Computed values

Compound  Space group  expt.  Method  Remark  Result
Ba(O2)3  C2/c, #15  -  DFT-r2SCAN  has imaginary modes; may be too low, without LO-TO splitting  maximum phonon frequency 1409 cm-1
Mg6SnO8  Fm-3m  -  DFT-r2SCAN  -  maximum phonon frequency 694 cm-1; frequency of the highest longitudinal optical (LO) mode at the Γ point 694 cm-1; DOS-weighted average phonon frequency ωav 381 cm-1; ΘD from the first moment of the phonon DOS 731 K; maximum phonon gap width Δω_max 30 cm-1; zero-point energy 70.8 meV atom⁻¹
cesium tetrabromocuprate  Pnma, #62  -  r2SCAN+rVV10  -  maximum phonon frequency 248 cm-1; frequency of the highest longitudinal optical (LO) mode at the Γ point 241 cm-1; DOS-weighted average phonon frequency ωav 86 cm-1; ΘD from the first moment of the phonon DOS 165 K; maximum phonon gap width Δω_max 61 cm-1; zero-point energy 16.0 meV atom⁻¹
RbCdPO4  P21/m, #11  -  DFT-r2SCAN  -  maximum phonon frequency 1095 cm-1; frequency of the highest longitudinal optical (LO) mode at the Γ point 1095 cm-1; DOS-weighted average phonon frequency ωav 386 cm-1; ΘD from the first moment of the phonon DOS 741 K; maximum phonon gap width Δω_max 290 cm-1; zero-point energy 71.9 meV atom⁻¹
Cu2Ga2Te3Se  C2, #5  -  r2SCAN+rVV10  -  maximum phonon frequency 238 cm-1; frequency of the highest longitudinal optical (LO) mode at the Γ point 238 cm-1; DOS-weighted average phonon frequency ωav 139 cm-1; ΘD from the first moment of the phonon DOS 267 K; maximum phonon gap width Δω_max 13 cm-1; zero-point energy 25.8 meV atom⁻¹
BaSr(CO3)2  C2/c, #15  -  DFT-r2SCAN  -  maximum phonon frequency 1548 cm-1; frequency of the highest longitudinal optical (LO) mode at the Γ point 1548 cm-1; DOS-weighted average phonon frequency ωav 512 cm-1; ΘD from the first moment of the phonon DOS 982 K; maximum phonon gap width Δω_max 391 cm-1; zero-point energy 95.2 meV atom⁻¹
Ag3Ge5P6  I-43m, #217  -  DFT-r2SCAN  -  maximum phonon frequency 389 cm-1; frequency of the highest longitudinal optical (LO) mode at the Γ point 389 cm-1; DOS-weighted average phonon frequency ωav 211 cm-1; ΘD from the first moment of the phonon DOS 404 K; maximum phonon gap width Δω_max 94 cm-1; zero-point energy 39.2 meV atom⁻¹
CaPd2As2  I4/mmm, #139  Debye temperature = 276 K (ThCr2Si2-type, collapsed tetragonal, single crystal, calorimetric, low-temperature heat capacity)  DFT-r2SCAN  -  maximum phonon frequency 246 cm-1; DOS-weighted average phonon frequency ωav 128 cm-1; ΘD from the first moment of the phonon DOS 246 K; maximum phonon gap width Δω_max 39 cm-1; zero-point energy 23.9 meV atom⁻¹; gravimetric heat capacity at constant volume (298 K) 0.298 kJ/(kg K)
tin(IV) fluoride  I41/a, #88  -  DFT-r2SCAN  -  maximum phonon frequency 553 cm-1; DOS-weighted average phonon frequency ωav 317 cm-1; ΘD from the first moment of the phonon DOS 608 K; maximum phonon gap width Δω_max 14 cm-1; zero-point energy 58.9 meV atom⁻¹; gravimetric heat capacity at constant volume (298 K) 0.517 kJ/(kg K)
Sc6TeO12  R-3, #148  -  DFT-r2SCAN  -  maximum phonon frequency 767 cm-1; frequency of the highest longitudinal optical (LO) mode at the Γ point 767 cm-1; DOS-weighted average phonon frequency ωav 387 cm-1; ΘD from the first moment of the phonon DOS 742 K; maximum phonon gap width Δω_max 11 cm-1; zero-point energy 71.9 meV atom⁻¹
SrGe2B2O8  Pnma  -  DFT-r2SCAN  -  maximum phonon frequency 1138 cm-1; frequency of the highest longitudinal optical (LO) mode at the Γ point 1138 cm-1; DOS-weighted average phonon frequency ωav 507 cm-1; ΘD from the first moment of the phonon DOS 972 K; maximum phonon gap width Δω_max 45 cm-1; zero-point energy 94.2 meV atom⁻¹
double perovskite cesium sodium yttrium fluoride  -  -  DFT-r2SCAN  -  maximum phonon frequency 468 cm-1; DOS-weighted average phonon frequency ωav 186 cm-1; ΘD from the first moment of the phonon DOS 356 K; maximum phonon gap width Δω_max 105 cm-1; zero-point energy 34.5 meV atom⁻¹; gravimetric heat capacity at constant volume (298 K) 0.465 kJ/(kg K)
AgAlGeSe4  I-4, #82  -  r2SCAN+rVV10  -  maximum phonon frequency 374 cm-1; frequency of the highest longitudinal optical (LO) mode at the Γ point 374 cm-1; DOS-weighted average phonon frequency ωav 169 cm-1; ΘD from the first moment of the phonon DOS 323 K; maximum phonon gap width Δω_max 63 cm-1; zero-point energy 31.3 meV atom⁻¹
CsNa2Cl3·2H2O  C2/c  -  DFT-r2SCAN  -  maximum phonon frequency 3586 cm-1; frequency of the highest longitudinal optical (LO) mode at the Γ point 3585 cm-1; DOS-weighted average phonon frequency ωav 676 cm-1; ΘD from the first moment of the phonon DOS 1297 K; maximum phonon gap width Δω_max 1775 cm-1; zero-point energy 125.7 meV atom⁻¹
Al6Ge5  R-3c, #167  -  DFT-r2SCAN  -  maximum phonon frequency 357 cm-1; frequency of the highest longitudinal optical (LO) mode at the Γ point 348 cm-1; DOS-weighted average phonon frequency ωav 205 cm-1; ΘD from the first moment of the phonon DOS 392 K; maximum phonon gap width Δω_max 15 cm-1; zero-point energy 38.1 meV atom⁻¹
Mn2RhSe4  Cm  -  DFT-r2SCAN  -  maximum phonon frequency 243 cm-1; DOS-weighted average phonon frequency ωav 149 cm-1; ΘD from the first moment of the phonon DOS 285 K; maximum phonon gap width Δω_max 0 cm-1; zero-point energy 27.6 meV atom⁻¹; gravimetric heat capacity at constant volume (298 K) 0.315 kJ/(kg K)
PdInF6  P-1, #2  -  DFT-r2SCAN  -  maximum phonon frequency 613 cm-1; frequency of the highest longitudinal optical (LO) mode at the Γ point 612 cm-1; DOS-weighted average phonon frequency ωav 270 cm-1; ΘD from the first moment of the phonon DOS 519 K; maximum phonon gap width Δω_max 47 cm-1; zero-point energy 50.3 meV atom⁻¹
SnGe4O9  C2  -  DFT-r2SCAN  -  maximum phonon frequency 988 cm-1; frequency of the highest longitudinal optical (LO) mode at the Γ point 988 cm-1; DOS-weighted average phonon frequency ωav 398 cm-1; ΘD from the first moment of the phonon DOS 764 K; maximum phonon gap width Δω_max 66 cm-1; zero-point energy 74.1 meV atom⁻¹
BaCaMgSb2  Cmc21, #36  -  r2SCAN+rVV10  -  maximum phonon frequency 281 cm-1; frequency of the highest longitudinal optical (LO) mode at the Γ point 272 cm-1; DOS-weighted average phonon frequency ωav 131 cm-1; ΘD from the first moment of the phonon DOS 250 K; maximum phonon gap width Δω_max 12 cm-1; zero-point energy 24.3 meV atom⁻¹
Na2CoGeO4  Pmn21, #31  -  r2SCAN+U  -  maximum phonon frequency 798 cm-1; frequency of the highest longitudinal optical (LO) mode at the Γ point 795 cm-1; DOS-weighted average phonon frequency ωav 340 cm-1; ΘD from the first moment of the phonon DOS 652 K; maximum phonon gap width Δω_max 121 cm-1; zero-point energy 63.2 meV atom⁻¹
Gd2Hf2O5S2  I4/mmm  -  DFT-r2SCAN  -  maximum phonon frequency 958 cm-1; frequency of the highest longitudinal optical (LO) mode at the Γ point 955 cm-1; DOS-weighted average phonon frequency ωav 288 cm-1; ΘD from the first moment of the phonon DOS 552 K; maximum phonon gap width Δω_max 78 cm-1; zero-point energy 53.5 meV atom⁻¹
ThPd2Si2  I4/mmm, #139  -  DFT-r2SCAN  -  maximum phonon frequency 411 cm-1; DOS-weighted average phonon frequency ωav 179 cm-1; ΘD from the first moment of the phonon DOS 344 K; maximum phonon gap width Δω_max 82 cm-1; zero-point energy 33.3 meV atom⁻¹; gravimetric heat capacity at constant volume (298 K) 0.230 kJ/(kg K)
Ba3In2MoO9  Immm, #71  -  DFT-r2SCAN  -  maximum phonon frequency 800 cm-1; DOS-weighted average phonon frequency ωav 283 cm-1; ΘD from the first moment of the phonon DOS 543 K; maximum phonon gap width Δω_max 46 cm-1; zero-point energy 52.7 meV atom⁻¹; gravimetric heat capacity at constant volume (298 K) 0.352 kJ/(kg K)
Ca3Si2O7  Ima2  -  DFT-r2SCAN  -  maximum phonon frequency 1075 cm-1; frequency of the highest longitudinal optical (LO) mode at the Γ point 1075 cm-1; DOS-weighted average phonon frequency ωav 431 cm-1; ΘD from the first moment of the phonon DOS 827 K; maximum phonon gap width Δω_max 95 cm-1; zero-point energy 80.2 meV atom⁻¹
CaZnP  C2/m, #12  -  DFT-r2SCAN  -  maximum phonon frequency 340 cm-1; frequency of the highest longitudinal optical (LO) mode at the Γ point 340 cm-1; DOS-weighted average phonon frequency ωav 185 cm-1; ΘD from the first moment of the phonon DOS 356 K; maximum phonon gap width Δω_max 0 cm-1; zero-point energy 34.5 meV atom⁻¹
ZnCr2O6  C2/m, #12  -  r2SCAN+U  -  maximum phonon frequency 1037 cm-1; frequency of the highest longitudinal optical (LO) mode at the Γ point 1031 cm-1; DOS-weighted average phonon frequency ωav 401 cm-1; ΘD from the first moment of the phonon DOS 769 K; maximum phonon gap width Δω_max 80 cm-1; zero-point energy 74.5 meV atom⁻¹
ordered SrTe0.5Se0.5  R-3m, #166  -  r2SCAN+rVV10  -  maximum phonon frequency 187 cm-1; frequency of the highest longitudinal optical (LO) mode at the Γ point 187 cm-1; DOS-weighted average phonon frequency ωav 108 cm-1; ΘD from the first moment of the phonon DOS 208 K; maximum phonon gap width Δω_max 0 cm-1; zero-point energy 20.1 meV atom⁻¹
delta′-dititanium nitride  -  -  DFT-r2SCAN  -  maximum phonon frequency 634 cm-1; DOS-weighted average phonon frequency ωav 363 cm-1; ΘD from the first moment of the phonon DOS 697 K; maximum phonon gap width Δω_max 174 cm-1; zero-point energy 67.5 meV atom⁻¹; gravimetric heat capacity at constant volume (298 K) 0.520 kJ/(kg K)
Sr3MgGe2  Ibam, #72  -  DFT-r2SCAN  -  maximum phonon frequency 237 cm-1; frequency of the highest longitudinal optical (LO) mode at the Γ point 236 cm-1; DOS-weighted average phonon frequency ωav 123 cm-1; ΘD from the first moment of the phonon DOS 236 K; maximum phonon gap width Δω_max 0 cm-1; zero-point energy 22.9 meV atom⁻¹
AgIrAsO6  P-31c, #163  -  DFT-r2SCAN  may be too low, without LO-TO splitting  maximum phonon frequency 695 cm-1
LiHgPS4  I-4, #82  -  DFT-r2SCAN  -  maximum phonon frequency 578 cm-1; frequency of the highest longitudinal optical (LO) mode at the Γ point 578 cm-1; DOS-weighted average phonon frequency ωav 249 cm-1; ΘD from the first moment of the phonon DOS 477 K; maximum phonon gap width Δω_max 68 cm-1; zero-point energy 46.2 meV atom⁻¹
BaInCrF6  P3m1, #156  -  r2SCAN+U  -  maximum phonon frequency 577 cm-1; frequency of the highest longitudinal optical (LO) mode at the Γ point 577 cm-1; DOS-weighted average phonon frequency ωav 230 cm-1; ΘD from the first moment of the phonon DOS 441 K; maximum phonon gap width Δω_max 93 cm-1; zero-point energy 42.8 meV atom⁻¹